DFT-r2SCAN gives Fe$_{5}$IrAl$_{6}$ (No. 65) (remark: metallic, and in good metals electrons carry most of the heat) a bulk modulus divided by modulus of rigidity of 1.67, a longitudinal acoustic velocity of 6.32 km/s, a transverse wave speed c$_{T}$ of 3.65 km/s, an average sound velocity of 4.05 km/s, a Debye temperature θ$_{D}$ of 517 K and a minimal lattice thermal conductivity (k$_{min}$) of 1.4 W/m-K.

SOGGA gives CsLaLuF$_{7}$ (No. 38) (remark: doubtful) a hole eff. mass (directional harmonic avg.) of 6.789 m_0.

DFT-r2SCAN predicts that Sr$_{2}$NiRh$_{3}$As$_{4}$ (No. 115) has an electronic DOS at the Fermi energy of 0.61 per eV per atom.

r2SCAN+rVV10 predicts that AlGaN$_{2}$(100) [Pmc2$_{1}$] [wurtzite (11-20)] covered by LaRu$_{2}$(110) [Fd$\bar{3}$m] (remark: this method failed a lab check: work of separation) has a work of separation (WoS) of 2.50 J/m².

DFT-r2SCAN predicts that Au$_{5}$Ga$_{4}$ (No. 87) has a formation enthalpy of -0.09 eV/atom.

DFT-r2SCAN gives NH$_{4}$CsF$_{2}$ (No. 62) an electron effective mass along the a axis of 0.48 m_0, a c-axis electron effective mass of 0.52 m_0 and an electron mass parallel to the b-axis of 0.58 m_0.

DFT-r2SCAN gives YFePt$_{6}$ (No. 123) a real part of the dielectric function at 633 nm of 3.3 and a dielectric loss factor ε″ at 633 nm wavelength of 32.

DFT-r2SCAN predicts that the (111) surface of Ti2NiIr (Fm-3m) (ending in Ni over Ti) has a work function of 3.86 eV.

r2SCAN+rVV10 gives CuCo$_{2}$Se$_{3}$ (No. 10) a total magnetic moment per atom of 0.00 μB per atom.

DFT-r2SCAN predicts that the 193Ir Mössbauer parameters of Mn$_{2}$NiIr (No. 119) has a δ(Ir) relative to metallic Ir of 0.98 mm/s.

r2SCAN+D3(BJ) predicts that ordered K$_{0.5}$Rb$_{0.5}$AlTe$_{2}$ (No. 10) has a lowest ω$_{opt}$(Γ) (< 0 if imaginary) of 45.76 cm⁻¹, a ⟨ε$_{∞}$⟩ of 4.863 and an isotropically averaged refractive index n(λ → ∞) of 2.205.

HSE06+SOC predicts that n-type conduction in Na$_{2}$Te (No. 225) has a thermoelectric power (TEP) at 900 K with doping of 1e+18 per cubic centimetre of -450 uV/K, a thermoelectric power (TEP) at 900 K with doping of 1e+19 per cubic centimetre of -257 uV/K and a thermoelectric power (TEP) at 900 K with doping of 1e+20 per cubic centimetre of -98 uV/K.

r2SCAN with HSE06 band edges gives CaSc on amorphous HfO2 (remark: a learned potential made the glass; doubtful) a p-type Schottky barrier of 4.554 eV.

r2SCAN+rVV10 with HSE06 band edges predicts that a vacancy on the tellurium sublattice ($\mathrm{V_{Te}}$) in Bi$_{3}$SbTe$_{6}$ (No. 11) (site 2e at 0.75 0.25 0.22) (remark: further charges may be stable) has a (2+/0) charge transition level above the VBM of 0.64 eV and a (2+/0) charge transition level below the CBM of 0.30 eV.

DFT-PBEsol gives Ti$_{2}$Ag (No. 139) (+2% uniaxial strain along [100]) a density of states within about 0.2 eV of the Fermi energy of 0.631 states/eV per atom, a mean Fermi speed of 3.475 10⁵ m/s, an E$_{strain}$ of 1.317 meV atom⁻¹ and a uniaxial normal stress (compression negative) of 1.862 GPa.

r2SCAN+rVV10 predicts that NaAg$_{3}$Br$_{4}$ (No. 121) has a NN Ag–Br separation of 2.68 Å and a NN Na–Br separation of 2.79 Å.

DFT-r2SCAN gives Ag$_{6}$CrF$_{12}$ (No. 148) a root-mean-square displacement of silver along the c axis at 298 K of 0.128 Å, an rms thermal displacement of Ag atoms normal to the c axis at 298 K of 0.140 Å, a root-mean-square displacement of chromium along the c axis at 298 K of 0.111 Å, an rms thermal displacement of Cr atoms normal to the c axis at 298 K of 0.111 Å, a root-mean-square displacement of fluorine along the c axis at 298 K of 0.173 Å and an rms thermal displacement of F atoms normal to the c axis at 298 K of 0.171 Å.

DFT-r2SCAN gives TiNi$_{3}$Zn$_{2}$ (No. 123) a cell volume per atom of 12.1 Å³ per atom.

DFT-HSE06 predicts that C on As's site next to N on As's site in zinc-blende GaAs (F-43m) (remark: shallow levels aren't counted) has an only stable defect charge of -1 e.

DFT-r2SCAN gives La2PdZn (P21/m) a C44 of 13.6 GPa, a C55 of 5.9 GPa, a C66 of 19.3 GPa, a C15 of 1.7 GPa, a C25 of 2.6 GPa and a C35 of 4.0 GPa.

r2SCAN with HSE06 band edges predicts that titanium on the lead site ($\mathrm{Ti_{Pb}}$) in PbTi$_{3}$O$_{7}$ (No. 11) (remark: further charges may be stable) has a number of unpaired electrons per defect of charge +2 of 0.00 and a number of unpaired electrons per defect of charge +1 of 1.

DFT-r2SCAN gives Mg6Pd5In (Immm) an imaginary dielectric function ε$_{2}$ (interband only) at 0.5 eV of 85, an imaginary dielectric function ε$_{2}$ (interband only) at 0.75 eV of 39, an imaginary dielectric function ε$_{2}$ (interband only) at 1 eV of 16, an imaginary dielectric function ε$_{2}$ (interband only) at 1.25 eV of 8.3, an imaginary dielectric function ε$_{2}$ (interband only) at 1.5 eV of 5.6 and an imaginary dielectric function ε$_{2}$ (interband only) at 2 eV of 6.2.

r2SCAN+rVV10 shifted to the HSE06 gap predicts that Mg$_{3}$SnSe$_{4}$ (No. 121) has a calculated offset of the absorption onset above the band gap of 0.75 eV, a direct absorption edge (α = 10 μm⁻¹) of 2.45 eV, an α at 589 nm (direct transitions only) of 0.00 per μm and an ideal solar cell efficiency for a 0.5 μm thick absorber with direct absorption only of 9.6 %.

r2SCAN+rVV10 predicts that PbSe(100) [Fm$\bar{3}$m] covered by NbP(001) [I4$_{1}$md] has a minimum distance across the interface d$_{min}$ of 2.54 Å.

DFT-r2SCAN predicts that Rh$_{2}$VSn(101) (No. 139) (top layer V, then Rh and, on the other side, top layer Rh, then Sn) has a mean specific surface energy of 1.96 J/m² and a mean direction-averaged surface stress (tensile positive) of 0.0 N/m.

DFT-r2SCAN gives BaCaZn10 (Pmmm) a cell volume per atom of 18.4 Å³ per atom.

DFT-HSE06 gives In$_{2}$S$_{3}$ (No. 109) a calculated E$_{g}$^dir of 2.88 eV and a calculated electronic band gap E$_{g}$ with SOC included of 2.87 eV. In experiments on In2S3 (I41/amd), the band gap is 2.1 eV. In experiments on In2S3 (β, I41/amd), the smallest direct gap is 2.0 eV (300 K, optical).

DFT-r2SCAN gives BiPO$_{4}$ (No. 11) a shear modulus of 36.6 GPa, a tensile modulus of 91.6 GPa, a ν of 0.25, a mass per unit volume of 6.20 g/cm^3, an inverse volume compressibility of 54.9 GPa and a Ranganathan–Ostoja-Starzewski anisotropy index of 2.6. Experiment gives it a density of 6.323 g/cm³. Experiment gives BiPO4 (P21/c) a bulk modulus of 117 GPa (high-pressure powder X-ray diffraction).

DFT-r2SCAN gives Ni$_{7}$SbP$_{2}$ (No. 139) a Ni 3d projected DOS at the Fermi level (states/eV per Ni atom) of 0.66, a Sb 5s projected DOS at the Fermi level (states/eV per Sb atom) of 0.062, a Sb 5p projected DOS at the Fermi level (states/eV per Sb atom) of 0.34 and a P 3p projected DOS at the Fermi level (states/eV per P atom) of 0.37.

r2SCAN+rVV10 and r2SCAN predicts that Cu2MgSSiTe3 (Cm, monoclinic) (remark: signs depend on the cell's orientation) has a d$_{11}$ of -0.8 pC/N, a d$_{12}$ of 0.0 pC/N, a d$_{13}$ of 0.5 pC/N, a d$_{15}$ of -0.7 pC/N, a d$_{24}$ of 4.2 pC/N and a d$_{26}$ of 4.1 pC/N.

DFT-r2SCAN predicts that ScRuCuZn (No. 47) has a maximum ρλ over the transport axes of 30.6 ×10⁻¹⁶ Ω m².

r2SCAN+rVV10 gives BaTiO$_{3}$(11$\bar{2}$0) [R3m] covered by SrF$_{2}$(110) [Fm$\bar{3}$m] a work of separation (WoS) of 0.885 J/m², a minimum distance across the interface d$_{min}$ of 2.40 Å and a potential step due to the interface dipole of -1.40 eV.